Q: What does r2SCAN+rVV10 give for the sodium zinc arsenide NaZnAs [Pnma, #62]?
A: The hole mass in the heaviest direction is 0.91 mₑ, the holes' distance to the next band at their edge is 0.03 eV, the electrons' least distance to the next band, among the states near their edge is 0.15 eV, the holes' least distance to the next band, among the states near their edge is 0.00 eV and the mean mass of the heavier carrier is 0.70 mₑ.

Q: What does PBE+D3(BJ) give for a freestanding sheet of indium sulphide (In2S3) [R-3m, #166] (3-layer stack)?
A: The cleavage energy is 0.35 J/m2.

Task: estimate the r2SCAN meta-GGA result for SrGd2B2N4 [Immm, #71].
Answer: largest atomic moment 6.89 μB, magnetisation 0.00 T, size of the spin polarisation at Fermi level 0.0 % and lead of parallel spins over the best other order -5 meV per magnetic atom

Task: estimate the r2SCAN+rVV10 result for the thallium lutetium copper telluride TlLu2CuTe4 [R3m, #160].
Answer: magnetic moment 0.00 μB/atom

Q: What does r2SCAN+rVV10 give for LiSc(CN2)2 [P2/m]?
A: The density is 2.46 g/cm³, the energy above competing phases is -9 meV/atom and the cohesive energy is 5.92 eV/atom.

Q: What does DFT (PBEsol) give for the gallium aluminum nitride GaAl2N3 [I4/mmm, #139] (+1% strain applied along the [100] axis) (remark: without LO-TO splitting)?
A: The highest zone-center phonon is 712 cm-1.

Task: estimate the PET-OMAD-S (machine-learned potential) result for L21 ScNi2Ga.
Answer: volume 13.2 Å³/atom
In the lab, it shows a volume of 13.67 Å³/atom (diffraction).

Q: What does r2SCAN meta-GGA give for dicalcium diborate (Ca2B2O5) [P21/c, #14]?
A: The magnetic moment is 0.00 μB/atom.

Task: estimate the PBE+D3 result for C2S4F2 [P-1, #2].
Answer: formation energy -0.16 eV/atom

Q: What does DFT (PBE) give for Be2(SO4)F2 [C2, #5]?
A: The magnetic moment is 0.00 μB/atom.

Task: estimate the PBE+D4 result for the potassium silver chloride K3AgCl4 [Pm-3m, #221].
Answer: electron effective mass 0.38 m_e

Task: estimate the r2SCAN meta-GGA result for spinel manganese(IV) oxide.
Answer: largest spin moment on one atom 2.929 μB
In experiments on MnO2 (rutile, P42/mnm), the ordered moment is 2.34 μB (for Mn, neutron scattering).

Task: estimate the WC result for the lithium cadmium phosphide LiCdP [F-43m, #216] (in the LiZnP lattice) (remark: without LO-TO splitting).
Answer: highest zone-center phonon 401 cm-1

Q: What does GFN1-xTB (tight binding) give for InGaAl8P10 [Pm]?
A: The volume is 22.1 Å³/atom.

Task: estimate the r2SCAN+rVV10 result for Rb2CuNiCl6 [I4/mmm].
Answer: magnetic moment 0.00 μB/atom

Task: estimate the r2SCAN+rVV10 result for CsHf2N3 [P63/mmc].
Answer: formation energy -1.56 eV/atom